Values from experiment

composition, source, conventional cell volume [Å³]
"C2H4O2 (Pna21, 32 atoms per cell, 40 K, X-ray diffraction)", lab-measured, 297
"NdH2ClO2 (P21/m, 12 atoms per cell, 141 K, diffraction)", lab-measured, 150
"Ta3Sb (Pm-3n, 8 atoms per cell, 295 K, powder XRD)", lab-measured, 147
"PbSe (NaCl type, Fm-3m, 8 atoms per cell)", lab-measured, 233
"La2SeOF2 (R-3m, hexagonal axes, Z = 6, single crystal, single-crystal X-ray diffraction)", lab-measured, 678
"C14H14Cl2HgN2O (P-1, Z = 2, 293 K, diffraction)", lab-measured, 785
"C16H17 (P-1, 66 atoms per cell, 293 K, diffraction)", lab-measured, 585
"LiCrO2 (R-3m, hexagonal axes, 12 atoms per cell, diffraction)", lab-measured, 105
"Bi2Te3 (rhombohedral layered, R-3m, hexagonal axes, 15 atoms per cell, single crystal, hexagonal setting, X-ray diffraction)", lab-measured, 508
"MgCr2O4 (spinel, Fd-3m, 56 atoms per cell)", lab-measured, 575
"Mg3Bi2 (anti-La2O3 type (D5_2), P-3m1, Z = 1)", lab-measured, 140
"C16H16CdN6O8 (P-1, 47 atoms per cell, 173 K, diffraction)", lab-measured, 446